Laboratory data

Q: What conventional cell volume has been measured for SiC4H8Br4 (P-421c, Z = 2, diffraction)?
A: 522.9 Å³.

Task: give the experimental result for ScPO4 (tetragonal, I41/amd, 24 atoms per cell).
Answer: conventional cell volume 250.5 Å³

Q: What conventional cell volume has been measured for Zn4O(BO2)6 (cubic, I-43m, Z = 2, single crystal)?
A: 418.5 Å³.

Task: give the experimental result for NdOs2 (MgZn2 type (C14), P63/mmc, 12 atoms per cell).
Answer: conventional cell volume 222.7 Å³

Task: give the experimental result for H6C5O2 (P21/c, 104 atoms per cell, 163 K, diffraction).
Answer: conventional cell volume 950.6 Å³

Task: give the experimental result for Cu2H3C4SN2Cl (P-1, Z = 2, 298 K, diffraction).
Answer: conventional cell volume 320.9 Å³

Q: What conventional cell volume has been measured for Li2O (fluorite, Fm-3m, 12 atoms per cell)?
A: 97.97 Å³.

Task: give the experimental result for Mg10Ir19B16 (I-43m, 90 atoms per cell).
Answer: conventional cell volume 1180 Å³

Q: What conventional cell volume has been measured for Er3Fe5O12 (Ia-3d, Z = 8, X-ray diffraction)?
A: 1882 Å³.

Task: give the experimental result for Sr4Sn2Se9 (Pbam, Z = 4, 293 K, diffraction).
Answer: conventional cell volume 1659 Å³

Task: give the experimental result for H2C2N2Cl (P21/c, Z = 4, 293 K, diffraction).
Answer: conventional cell volume 335 Å³

Q: What conventional cell volume has been measured for C2H2N2O (Pnma, 28 atoms per cell, single crystal, 293 K, single-crystal X-ray diffraction)?
A: 334.5 Å³.

Task: give the experimental result for NiH6C4S6 (P21/c, 34 atoms per cell, 297 K, diffraction).
Answer: conventional cell volume 522 Å³

Q: What conventional cell volume has been measured for GdBi2IO4 (P4/mmm, 8 atoms per cell, diffraction)?
A: 147.6 Å³.

Task: give the experimental result for CdH14C10N4 (P3221, 87 atoms per cell, 300 K, diffraction).
Answer: conventional cell volume 898.5 Å³

Task: give the experimental result for MnO (Fm-3m, 8 atoms per cell).
Answer: conventional cell volume 88.12 Å³

Task: give the experimental result for PrAuSn (CaIn2 type, P63/mmc, 6 atoms per cell, X-ray powder diffraction).
Answer: conventional cell volume 146.8 Å³

Task: give the experimental result for ScN (Fm-3m, Z = 4, powder X-ray diffraction).
Answer: conventional cell volume 91 Å³

Task: give the experimental result for TePb (Fm-3m, 8 atoms per cell, 298 K, diffraction).
Answer: conventional cell volume 268.8 Å³

Task: give the experimental result for Ba2CoAg2Se2O2 (I4/mmm, Z = 2, 298 K, diffraction).
Answer: conventional cell volume 357.3 Å³

Q: What conventional cell volume has been measured for PuNi3 (R-3m, hexagonal axes, Z = 9, diffraction)?
A: 527.2 Å³.

Task: give the experimental result for LuTiGe (P4/nmm, 6 atoms per cell, powder X-ray diffraction).
Answer: conventional cell volume 118.7 Å³

Q: What conventional cell volume has been measured for HoPo (Fm-3m, Z = 4, X-ray diffraction)?
A: 238.3 Å³.

Q: What conventional cell volume has been measured for V3Si (cubic, Pm-3n, Z = 2, single crystal, 80 K, undeformed, 24.6 at% Si, Kossel X-ray diffraction)?
A: 105.1 Å³.

Q: What conventional cell volume has been measured for C6H5O3 (P-1, 28 atoms per cell, 293 K, diffraction)?
A: 301.9 Å³.

Q: What conventional cell volume has been measured for ZnSe2 (pyrite, Pa-3, 12 atoms per cell, synthesized under high pressure)?
A: 248.9 Å³.

Q: What conventional cell volume has been measured for C10H4Cl5NO2S (P-1, Z = 2, 294 K, diffraction)?
A: 729.6 Å³.

Task: give the experimental result for Ho3GaO6 (Cmc21, Z = 4, diffraction).
Answer: conventional cell volume 530.1 Å³

Task: give the experimental result for Sm5Si3O13 (P63/m, 42 atoms per cell, diffraction).
Answer: conventional cell volume 549.5 Å³

Q: What conventional cell volume has been measured for ThRu2 (Fd-3m, Z = 8, diffraction)?
A: 448 Å³.

Task: give the experimental result for VSe (NiAs type, P63/mmc, Z = 2).
Answer: conventional cell volume 66.37 Å³

Task: give the experimental result for MgPb2WO6 (Pnma, 40 atoms per cell, diffraction).
Answer: conventional cell volume 515.9 Å³